{"formula": "Ga₃Ag₄MgLa₂", "sg": "P4̄m2, No. 115", "xc": "r2SCAN", "reflectance at a wavelength of 450 nm [%]": 45, "reflectance at a wavelength of 550 nm [%]": 54, "reflectance at a wavelength of 633 nm [%]": 56, "reflectance at a wavelength of 650 nm [%]": 56}
{"formula": "Ac2MnIrO8", "sg": "P-1", "xc": "r²SCAN+U", "magnitude of the Mn spin magnetic moment with spin-orbit coupling [Bohr magnetons]": 2.63, "magnitude of the Ir spin magnetic moment with spin-orbit coupling [Bohr magnetons]": 0.40}
{"formula": "Mg₂Cs₃GeBr₉", "sg": "P3̄m1, No. 164", "xc": "HSE06", "theoretical bandgap energy [eV]": 3.2}
{"formula": "MoTa₂B₄", "sg": "Immm, No. 71", "xc": "PBEsol", "formation enthalpy [eV per atom]": -0.7}
{"formula": "Ni₂MgO₃", "sg": "P3̄m1, No. 164", "xc": "r²SCAN+U", "Mg root mean square displacement (1D RMSD) at 298 K [Å]": 0.064, "Ni root mean square displacement (1D RMSD) at 298 K [Å]": 0.059, "O root mean square displacement (1D RMSD) at 298 K [Å]": 0.066}
{"formula": "Al₃CuMn₂", "sg": "P4/mmm, No. 123", "xc": "r2SCAN", "G [GPa]": 73.7, "elastic modulus (E) [GPa]": 181, "Poisson ratio": 0.23, "crystallographic density Dx [g/cm^3]": 5.21, "bulk modulus −V(∂P/∂V) [GPa]": 110, "Ranganathan–Ostoja-Starzewski anisotropy index": 1.8}
{"formula": "SnS₂ (tin disulfide)", "sg": "R3̄m, No. 166", "case": "at 300 kelvin", "experimental value": "SnS2 (P-3m1): thermal conductivity 3.45 W/(m K) (nanostructure, 16 nm, in the basal plane, 295 K, microfabricated thermoelectric measurement platform)", "xc": "r²SCAN+rVV10", "κL along a [W m⁻¹ K⁻¹]": 15, "κph ∥ b [W m⁻¹ K⁻¹]": 15, "phonon thermal conductivity parallel to c [W m⁻¹ K⁻¹]": 1.8}
{"formula": "Sn₅Au₃Sr₂", "sg": "Ibam, No. 72", "xc": "r2SCAN", "density of states at the Fermi level with spin-orbit coupling [per eV per atom]": 0.37}
{"formula": "SnCu₂SSe₂", "sg": "Cmc2₁, No. 36", "xc": "r2SCAN", "atomic volume [Å3/atom]": 22}
{"formula": "Pt₆Sr₂BC", "sg": "P4mm, No. 99", "case": "(1+1) SL", "xc": "vdW-DF3-opt1", "mean density of states in a window of roughly ±0.4 eV centred on EF [states/eV per atom]": 0.282}
{"formula": "1L-YOBr/1L-MoS₂", "xc": "r²SCAN+rVV10 with HSE06 band edges", "Ec(YOBr) - Ec(MoS₂) [eV]": 2.02}
{"formula": "VHfH₄", "sg": "P4/mmm, No. 123", "xc": "r2SCAN", "maximum on-site magnetic moment [Bohr magnetons]": 1.39, "saturation magnetization [T]": 0.47, "abs((N_↑ − N_↓)/(N_↑ + N_↓)) at EF [%]": 5, "energy gain of the FM state over the most stable alternative spin configuration [meV per magnetic atom]": 93}
{"formula": "SnNb₄SiC₂", "sg": "P6̄m2, No. 187", "xc": "r2SCAN", "atomic volume [Å3/atom]": 15}
{"formula": "hexagonal ZrNi₃(0001)/cubic Ta(111) interface", "xc": "r²SCAN+rVV10", "interface separation energy [J/m2]": 4.27, "smallest cross-interface atomic separation [Å]": 2.41, "ΔΦ (ZrNi₃ relative to Ta) [eV]": 0.742}
{"formula": "La₂O₃ (lanthanum oxide)", "sg": "Pbcn, No. 60", "experimental value": "La2O3 (P-3m1): band gap 5.4 eV", "xc": "HSE06", "theoretical bandgap energy [eV]": 5.4}
{"formula": "Pt₈Sc", "sg": "I4/mmm, No. 139", "xc": "r2SCAN", "average interband dielectric loss factor ε″ over the 800–2500 nm band": 55}
{"formula": "InPt₂Mg₈", "sg": "C2/m, No. 12", "xc": "r2SCAN", "plasma frequency [eV]": 5.07, "rms band velocity at the Fermi level [×10⁵ m/s]": 7.93, "ρ0 × λ [×10⁻¹⁶ Ω m²]": 16.2, "minimum plasma frequency [eV]": 4.44, "largest intraband plasma frequency [eV]": 5.68, "figure of merit ρλ along the optimal transport axis [×10⁻¹⁶ Ω m²]": 13.7}
{"formula": "BeNi₂Si₂", "sg": "P3̄m1, No. 164", "xc": "phonons alone in r²SCAN, at 300 K", "r2SCAN electron mean free path at room temperature [nm]": 20.8}
{"formula": "Cu₅Rh", "sg": "R32, No. 155", "xc": "r2SCAN", "atomic volume [Å3/atom]": 12}
{"formula": "Sr₄SeS₃", "sg": "C2/m, No. 12", "case": "fluorine on the selenium site (F_{Se}), in the growth regime where the defect forms most readily", "xc": "r²SCAN+rVV10 with HSE06 band edges", "remark": "further charges may be stable", "formation energy with the Fermi level at midgap [eV]": -0.30}
{"formula": "BeAg₂SiS₄", "sg": "I4̄, No. 82", "case": "missing silicon atom (v_{Si})", "xc": "HSE06", "remark": "further charges may be stable", "charge-state transition level (2+/0) referenced to the VBM [eV]": 0.86, "charge-state transition level (2+/0) under the CBM [eV]": 2.52, "charge-state transition level (0/3-) referenced to the VBM [eV]": 1.72, "charge-state transition level (0/3-) under the CBM [eV]": 1.66, "charge-state transition level (3-/4-) referenced to the VBM [eV]": 2.57, "charge-state transition level (3-/4-) under the CBM [eV]": 0.81}
{"formula": "GaRh₇", "sg": "Fm3̄m, No. 225", "xc": "HSE06", "mean density of states in a window of roughly ±0.4 eV centred on EF [states/eV per atom]": 0.643}
{"formula": "Al₃Cu₂Pr", "sg": "P6/mmm, No. 191", "xc": "r2SCAN", "remark": "4f moments left out", "magnetic moment per atom [μB/atom]": 0.0}
{"formula": "Pd₃Cs₂Te₄", "sg": "Fmmm, No. 69", "xc": "DD-r²SCANH with spin-orbit coupling", "energy by which the lowest direct gap exceeds the band gap with the DD-r2SCANH functional [eV]": 0.19}